Task: estimate the r2SCAN result for Zn3N2 [P6_3/mmc].
Answer: theoretical energy gap 0.00 eV
In experiments on Zn3N2 (cubic anti-bixbyite, Ia-3), the optical gap is 1.35 eV (film, optical transmittance and reflectance).

Q: What does SCAN give for HfOs [Pm-3m]?
A: The theoretical energy gap is 0.00 eV.

Q: What does r2SCAN give for Y3Ru2Ge7 [Cmmm]?
A: The ρλ product along the least favorable axis is 50.3 ×10⁻¹⁶ Ω m².

Q: What does r2SCAN give for Sr2Ni5B4 [C2/m]?
A: The NN B–B separation is 1.68 Å, the first-neighbor distance r(Ni–B) is 2.01 Å and the first-neighbor distance r(Sr–B) is 2.90 Å.